ZnO (F-43m), -2% biaxial strain in the (111) plane by PBE+D3(BJ) => theoretical minimum vertical band gap 0.693 eV; vs expt.: unstrained ZnO (zinc blende, F-43m): band gap 3.27 eV
c-BN, -2.4% [110] uniaxial strain by HSE03 => theoretical minimum vertical band gap 9.920 eV; vs expt.: BN (hexagonal (layered), P63/mmc): smallest direct gap 6.42 eV (film, 300 K, photocurrent excitation spectroscopy)
KAs4O6I (P6/mmm) by r2SCAN => theoretical minimum vertical band gap 3.498 eV
Si3 Sn1 (R3m, rhombohedral), (11-20) face, slab thickness 8.1 Å, H-passivated by r2SCAN => theoretical minimum vertical band gap 1.388 eV
Al1 Ga5 N6 (P3m1, trigonal), +0.5% [11-20] uniaxial strain by PBE0@PBE => theoretical minimum vertical band gap 4.111 eV
zinc-blende CdTe (F-43m), +0.5% biaxial strain in the (001) plane by GLLB-SC => theoretical minimum vertical band gap 1.402 eV; vs expt.: unstrained CdTe (cubic, F-43m): band gap 1.44 eV (direct)
LiF (Fm-3m), at 15 GPa by GW (G₀W₀@PBE) => theoretical minimum vertical band gap 15.21 eV; vs expt.: LiF (Fm-3m) at ambient pressure: band gap 13.7 eV (single crystal, direct)
Li2 N2 Si1 (I4/mmm, tetragonal) by HSE06 => theoretical minimum vertical band gap 2.780 eV
Ga1 N8 Sc4 Y3 (Pmmm, orthorhombic), -1% [100] uniaxial strain by HSE06+D3(BJ)-ATM => theoretical minimum vertical band gap 1.129 eV
In1 N2 Sc1 (P3m1, trigonal), in the InAlN2 lattice by PBEsol => theoretical minimum vertical band gap 1.837 eV
In1 P1, +2% strain along the [111] axis, no transverse cell relaxation by GW (G₀W₀@PBE) => theoretical minimum vertical band gap 1.007 eV; vs expt.: unstrained In1 P1 (cubic (-43m), F-43m): band gap 1.35 eV
tetragonal rutile SnO2 by HSE06@PBE => theoretical minimum vertical band gap 2.696 eV; vs expt.: band gap 3.6 eV (300 K, optical)
Hg1 Mg1 S2 (P-4m2, tetragonal), (001) plane strained biaxially by -1% by PBE => theoretical minimum vertical band gap 1.078 eV
Li1 N1 O3 (R-3c, rhombohedral) by LAK => theoretical minimum vertical band gap 4.018 eV
C2 K2 Mg1 O6 (R-3m, rhombohedral) by HSE06@PBE => theoretical minimum vertical band gap 6.239 eV
rock-salt SrTe (Fm-3m), +2.4% biaxial strain in the (110) plane by PBE0@PBE => theoretical minimum vertical band gap 3.804 eV; vs expt.: unstrained SrTe (Fm-3m): smallest direct gap 3.6 eV (optical spectroscopy)
Br1 Na1 (Fm-3m, cubic), in the NaCl lattice by GW (G₀W₀@PBE) => theoretical minimum vertical band gap 7.402 eV; vs expt.: unstrained Br1 Na1 (NaCl structure, Fm-3m): band gap 7.5 eV (approximate value)
Rb2 Te1 (Fm-3m, cubic), in the K2Te lattice by PBEsol+D3(BJ) => theoretical minimum vertical band gap 2.709 eV
S1 Te1 Zn2 (P-4m2, tetragonal) by PBEsol => theoretical minimum vertical band gap 0.874 eV
Al1 Ge1 H1 Sr1 (P3m1, trigonal) by PBE => theoretical minimum vertical band gap 1.271 eV
F6 Na1 Rh1 Tl2 (Fm-3m, cubic) by GW (G₀W₀@PBE) => theoretical minimum vertical band gap 4.480 eV
Be2 Ca1 N2 (I4/mcm, tetragonal) by LDA => theoretical minimum vertical band gap 2.516 eV
Ge3 Si1 (P-4m2, tetragonal), (001) plane strained biaxially by +3% by PBE (remark: doubtful: the gap is so narrow that the bands may be crossed or inverted) => theoretical minimum vertical band gap 0.226 eV
Al1 In2 N3 (P3m1, trigonal), in the Ga2AlN3 lattice by AM05 => theoretical minimum vertical band gap 0.855 eV